DFT results

In experiments on Ag2O (Pn-3m), the volume is 17.50 Å³/atom (diffraction). Calculations on disilver oxide (Ag2O) (space group Imma) with GAM (remark: doubtful: it relaxed to a cell whose proportions differ from the given one's by over 8%) yield an atomic volume of 19.8 Å3/atom.